[r2SCAN+rVV10] potassium calcium iodide (KCaI₃) [Pnma]: calculated Eg = 4.64 eV
[GFN1-xTB (tight binding)] zinc-blende boron phosphide, uniaxially strained by -2% along [111]: calculated Eg = 1.94 eV [experiment: unstrained BP (zinc blende, F-43m): band gap 2.0 eV]
[r2SCANh] Li2SrTiO4 [I-42m]: calculated Eg = 6.24 eV
[r²SCAN] rodolicoite (iron(III) phosphate): calculated Eg = 2.38 eV
[r²SCAN] Ba5 Cd1 Pb1 Pd1 [Fmmm]: calculated Eg = 0.00 eV
[HSE] Sr2H2IBr [P4mm]: calculated Eg = 4.46 eV
[HSE] Cu3 K1 Na2 Te3 [P6₃/mmc]: calculated Eg = 1.72 eV
[GW (G0W0 from PBE)] B1 Ga1 P2 [P3m1]: calculated Eg = 1.02 eV
[HSE] potassium beryllium fluoroborate (KBe₂(BO₃)F₂) [R32]: calculated Eg = 8.40 eV [experiment: optical gap 8.43 eV (UV absorption edge)]
[AM05] Ga1 In2 N4 Sc1 [R-3m]: calculated Eg = 1.16 eV
[DFT-LDA] alpha-gallium(III) nitride: calculated Eg = 1.95 eV [experiment: band gap 3.4 eV (wurtzite, optical)]
[PBE+D3] Ba1 Sr1 [Pm-3m]: calculated Eg = 0.00 eV
[HSE] Cd1 Na2 Sn1 Te4 [I-4]: calculated Eg = 1.92 eV
[HSE] Na1 Nb1 Se2 [P6₃/mmc]: calculated Eg = 0.96 eV
[HSE] O4 Y2 [C2/m]: calculated Eg = 5.74 eV
[HSE] pentalithium gallate (Li₅GaO₄) [Pmmn]: calculated Eg = 5.77 eV